{"formula": "Cd4SSe2Te", "sg": "P-4m2", "xc": "r2SCAN", "E_f [eV per atom]": -0.70}
{"formula": "orthorhombic LaScO3", "sg": "Pnma", "xc": "G0W0 with spin-orbit coupling", "calculated E_g [eV]": 6.97, "observed": "band gap = 6.0 eV (onset of optical conductivity)"}
{"formula": "SnTeSe4", "sg": "C2/m", "xc": "r2SCAN + SOC", "r2SCAN E_g w/ SOC [eV]": 0.22}
{"formula": "CrB-type NiB(110) deposited on orthorhombic Sb2Se3(100)", "xc": "r2SCAN+rVV10", "shortest interfacial contact distance [Å]": 2.17}